First-principles data

Task: estimate the r2SCAN+U result for Mo₃₁CrO₄₈ [R3, No. 146].
Answer: ρ_calc 6.59 g cm⁻³ and decomposition energy ΔE_d (compound minus competing phases) 3 meV atom⁻¹

Q: What does r²SCAN give for ordered ScSb₀.₅P₀.₅ [R3̄m, No. 166]?
A: The ρ_calc is 4.61 g cm⁻³, the decomposition energy ΔE_d (compound minus competing phases) is 35 meV atom⁻¹, the atomization energy per atom is 4.87 eV atom⁻¹ and the density of states at the Fermi energy is 0.18 per eV per atom.

Q: What does r2SCAN+rVV10 give for Sn₂S₃ [R3̄, No. 148]?
A: The ρ_calc is 4.438 g cm⁻³, the average distance from each atom to its closest neighbor is 2.584 Å, the lattice parameter a is 6.565 Å, the c is 20.06 Å and the average first-shell bond length around the Sn site is 2.602 Å.
Experimentally, Sn2S3 (ottemannite, Pnma) has a density of 4.806 g/cm³ (calculated from X-ray cell).

Q: What does r²SCAN give for CsK₂Mg₄Ga₄(NO)F₂₄·H₂O [P1, No. 1]?
A: The ρ_calc is 3.32 g cm⁻³ and the atomization energy per atom is 4.34 eV atom⁻¹.

Task: estimate the r²SCAN result for Pt₈KSi₈ [P422, No. 89].
Answer: ρ_calc 9.48 g cm⁻³, decomposition energy ΔE_d (compound minus competing phases) 37 meV atom⁻¹, atomization energy per atom 5.61 eV atom⁻¹ and density of states at the Fermi energy 0.19 per eV per atom

Task: estimate the r²SCAN result for InPt₄ [P4/m, No. 83].
Answer: ρ_calc 18.57 g cm⁻³, decomposition energy ΔE_d (compound minus competing phases) 17 meV atom⁻¹, atomization energy per atom 5.35 eV atom⁻¹ and density of states at the Fermi energy 0.96 per eV per atom

Task: estimate the r2SCAN+U result for VO [Cmcm, No. 63].
Answer: ρ_calc 5.55 g cm⁻³ and decomposition energy ΔE_d (compound minus competing phases) 19 meV atom⁻¹
In experiments on VO (rock-salt, Fm-3m), the density is 5.758 g/cm³ (287 K).

Q: What does r2SCAN+rVV10 give for amorphous In₂₈.₁Hf₉.₉O₆₂ (remark: a learned potential made the glass)?
A: The volumetric mass density is 7.633 g cm⁻³, the Young's modulus (Y) is 116.946 GPa, the average cation coordination number is 5.778, the mean nearest-neighbour bond distance is 2.142 Å and the energy of formation ΔE_f is -2.336 eV atom⁻¹.

Task: estimate the a learned potential result for amorphous Si46Y37Al11La6 oxide.
Answer: volumetric mass density 3.782 g cm⁻³, number density (ρ_N) 73.344 atoms/nm³ and average cation coordination number 5.220

Task: estimate the r2SCAN+U result for V₂CuCaO₇ [P2/c, No. 13].
Answer: ρ_calc 3.48 g cm⁻³ and decomposition energy ΔE_d (compound minus competing phases) 4 meV atom⁻¹

Q: What does r²SCAN give for TiHf₃Sr₄O₁₂ [P1̄, No. 2]?
A: The ρ_calc is 7.07 g cm⁻³, the decomposition energy ΔE_d (compound minus competing phases) is 12 meV atom⁻¹ and the atomization energy per atom is 6.84 eV atom⁻¹.

Q: What does r2SCAN+rVV10 give for LiCl [F-43m]?
A: The ρ_calc is 1.75 g cm⁻³, the decomposition energy ΔE_d (compound minus competing phases) is 23 meV atom⁻¹ and the atomization energy per atom is 3.57 eV atom⁻¹.
When LiCl (Fm-3m) is measured, the density is 2.07 g/cm³ (theoretical density) and the cohesive energy is 3.59 eV per atom (with the zero-point energy taken out).

Q: What does r²SCAN give for ZnCo₈Y₃ [R3m, No. 160]?
A: The ρ_calc is 7.55 g cm⁻³.

Q: What does r2SCAN+rVV10 give for amorphous Si–Mg–O–N (34.5 at.% Si, 8.1 at.% Mg, 17.8 at.% O and 39.6 at.% N) (remark: a learned potential made the glass)?
A: The density d is 2.93 g cm⁻³.

Q: What does r2SCAN+rVV10 give for PrRbSe₄ [P4/nbm, No. 125]?
A: The ρ_calc is 5.12 g cm⁻³ and the decomposition energy ΔE_d (compound minus competing phases) is -10 meV atom⁻¹.

Q: What does r²SCAN give for RuGa₂O₅ [Cmcm, No. 63]?
A: The ρ_calc is 5.81 g cm⁻³, the decomposition energy ΔE_d (compound minus competing phases) is 142 meV atom⁻¹ and the atomization energy per atom is 4.88 eV atom⁻¹.